Simulation summary

According to PBEsol+DMFT at 600 K, Ni₄CaO₆ (No. 63) has a magnetic ions' share of the states at the poorer edge of the gap by DMFT, taken as 0 if there is no gap or a wide band sets it of 0.00 %.

At the DFT (r2SCAN) level, Hf₂CN₄ (No. 164) shows a thermal pressure at 300 K (a) of 3.6 MPa/K, a thermal pressure at 300 K (b) of 3.6 MPa/K and a thermal pressure at 300 K (c) of 4.3 MPa/K.

According to r²SCAN+SOC, CeLi₃Sb₂ (No. 164) ([112̄0]–[11̄00] shear strain: +1.2%) has a net magnetic moment of 0.17 μB per atom.

At the HSE06+D3 level, Ga₂AgLiPo₄ (No. 82) (remark: without spin-orbit coupling) shows a calculated band gap of 0.85 eV.

At the hybrid DFT (HSE06) level, BaSeF₆ (No. 5) shows an onset of strong absorption (10 per μm) of 5.796 eV, a reflectance at 589 nm of 7.238 %, a refractive index at 589 nm of 1.736, an extinction coefficient at 589 nm of 0.000, a refractive index at 193 nm of 1.823 and an extinction coefficient at 193 nm of 0.774.

At the r²SCAN with HSE06 band edges level, B on O's site in cubic Y2O3 (Ia-3) (remark: further charges may be stable) shows a zero phonon line (hole capture at charge +2) of 3.46 eV, a mean phonon energy (hole capture at charge +2) of 52 meV and an emission peak if radiative (hole capture at charge +2) of 2.46 eV.

At the DFT (r2SCAN) level, Ti4As3 (I-43d) shows a bulk modulus of 141 GPa.

According to DFT (r2SCAN), InZnCo₂Ir₂Hf₂ (No. 115) (remark: doubtful: two programs disagree under PBEsol) has an extinction coefficient at 193 nm of 2.207.

According to DFT (r2SCAN), CuZrGe (No. 62) has a quadrupole coupling size (Cu) of 7.54 MHz, a highest NQR line (Cu) of 3.98 MHz, a field gradient Vzz (Ge) of 7.20 ×10²¹ V/m², a field gradient's asymmetry (Ge) of 0.20, a quadrupole coupling size (Ge) of 34.1 MHz and a highest NQR line (Ge) of 5.67 MHz.

According to PET-OMAD-S+D3(BJ) (machine-learned potential), ZrS₂ (No. 166) (under an applied pressure of 1.5 GPa) (remark: without LO-TO splitting) has a highest zone-center phonon frequency of 340 cm⁻¹. In the lab, ZrS2 (1T trigonal (phase I), P-3m1) at ambient pressure shows a highest zone-centre phonon of 332.7 cm⁻¹ (powder, Raman scattering).

According to DFT (r2SCAN), MnPS3 (P21/c) has a mean Bader charge (Mn) of 1.30 e, a mean Bader charge (P) of 1.31 e and a mean Bader charge (S) of -0.87 e.

According to r²SCAN with HSE06 band edges, a V_Hf center in HfS₂ (No. 227) (at the allowed chemical potentials that minimize its formation energy) (remark: further charges may be stable) has a formation energy with Fermi level in mid gap of 2.85 eV.

According to DFT (r2SCAN), CuHfBaAs₃ (No. 63) has a calculated band gap of 0.00 eV.

At the DFT (r2SCAN) level, Cs₂Se (No. 136) shows a density of 3.12 g/cm³, an energy above competing phases of 119 meV/atom and a cohesive energy of 2.46 eV/atom. Experimentally, Cs2Se (phase not stated) has a density of 4.39 g/cm³ (pycnometric) and a cohesive energy of 2.85 eV per atom (heats of formation).

According to r²SCAN+rVV10, Ac(110) grown on AlF₃(101̄4) (remark: this method failed a lab check: work of separation) has a work of separation of 0.82 J/m².

At the DFT (r2SCAN) level, Ca2Pt5Au5 (Pmmm) shows an interband ε2 (3 eV) of 11 and an interband ε2 (5 eV) of 5.0.

At the r²SCAN+rVV10 level, Ga₂Te₅ (No. 36) shows a rms displacement at 298 K (Ga, a) of 0.121 Å, a rms displacement at 298 K (Ga, b) of 0.142 Å, a rms displacement at 298 K (Ga, c) of 0.137 Å, a rms displacement at 298 K (Te, a) of 0.115 Å, a rms displacement at 298 K (Te, b) of 0.136 Å and a rms displacement at 298 K (Te, c) of 0.131 Å.

According to r²SCAN with spin–orbit coupling, electrons as charge carriers in CuLaSe₂ (No. 14) has a Seebeck coefficient at 300 K (doping 1e+18 per cm³) of -408 μV/K, a Seebeck coefficient at 300 K (doping 1e+19 per cm³) of -218 μV/K, a Seebeck coefficient at 300 K (doping 1e+20 per cm³) of -82 μV/K and a Seebeck coefficient at 300 K (doping 1e+21 per cm³) of -49 μV/K.

At the DFT (r2SCAN) level, Zn₃Sr₂Si (No. 69) shows an elastic constant (C11) of 52.5 GPa, an elastic constant (C12) of 31.2 GPa, an elastic constant (C13) of 27.8 GPa, an elastic constant (C22) of 99.1 GPa, an elastic constant (C23) of 27.8 GPa and an elastic constant (C33) of 100 GPa.

According to DFT (r2SCAN), Ba2Au4Ga3Bi (P-4m2) has a mean Bader basin volume (Ba) of 26.1 Å³, a mean Bader basin volume (Au) of 27.7 Å³, a mean Bader basin volume (Ga) of 18.0 Å³ and a mean Bader basin volume (Bi) of 28.3 Å³.

At the DFT (r2SCAN) level, PtMgSi (No. 62) shows a field gradient Vzz (Mg) of -0.63 ×10²¹ V/m², a field gradient's asymmetry (Mg) of 0.17, a quadrupole coupling size (Mg) of 3.01 MHz, a highest NQR line (Mg) of 0.898 MHz, a field gradient Vzz (Si) of 3.13 ×10²¹ V/m² and a field gradient's asymmetry (Si) of 0.09.

According to r²SCAN with spin–orbit coupling, Sr3Al2MoO9 (P-3m1) has a undoped conductivity over relaxation time (900 K) of 0.00051 ×10¹⁸ per Ω m s.

At the DFT (r2SCAN) level, Al₂Zn₄Sr₃ (No. 12) shows an elastic constant (C11) of 54.0 GPa, an elastic constant (C12) of 35.7 GPa, an elastic constant (C13) of 19.3 GPa, an elastic constant (C22) of 80.5 GPa, an elastic constant (C23) of 26.0 GPa and an elastic constant (C33) of 63.7 GPa.

At the r²SCAN with spin–orbit coupling level, electrons in NbO(PO4) (Pna21) shows a Seebeck coefficient at 600 K (doping 1e+18 per cm³) of -720 μV/K, a Seebeck coefficient at 600 K (doping 1e+19 per cm³) of -521 μV/K, a Seebeck coefficient at 600 K (doping 1e+20 per cm³) of -322 μV/K and a Seebeck coefficient at 600 K (doping 1e+21 per cm³) of -113 μV/K.

At the hybrid DFT (HSE06) level, GaRb₃P₂O₈ (No. 12) shows a calculated smallest direct gap of 6.446 eV.

According to hybrid DFT (HSE06), Fe(AsF3)2(AsF6)2 (P21/c) has an electronic permittivity of 2.11, a refractive index of 1.45, a birefringence of 0.006, a reflectance below the gap of 0.034 and an electronic polarisability of 20.2 Å³ per formula unit.

According to r²SCAN+rVV10, AlZnCuAgSe₄ (No. 82) has a volume of 22.7 Å³ per atom.

At the r²SCAN+rVV10 with HSE06 band edges level, BaAl₂O₄(0001) grown on hexagonal BN(0001) shows a valence offset (film less substrate) of -1.04 eV and a conduction offset (film less substrate) of -0.93 eV.

According to isotropic Eliashberg theory in r²SCAN, NbTcN (P4/nmm) (spin-orbit: if heavy) has a superconducting temperature by isotropic Eliashberg theory of 5.0 K.

At the r²SCAN+rVV10 shifted to the HSE06 gap level, Ca₄AsS₂Br (No. 139) shows a refractive index at 589 nm (across c) of 2.53 and a refractive index at 589 nm (along c) of 2.59.

At the DFT (r2SCAN) level, Cu at infinite dilution in Pt₂Si (No. 139) (remark: it replaces Si) shows a heat of solution at saturation of 0.08 eV and a change of volume of 0.2 Å³ per solute atom.

At the DFT (r2SCAN) level, TaRhIrCu (F-43m) shows a plasma frequency of 2.97 eV, a rms Fermi velocity of 5.60 ×10⁵ m/s and a resistivity times mean free path of 34.2 ×10⁻¹⁶ Ω m².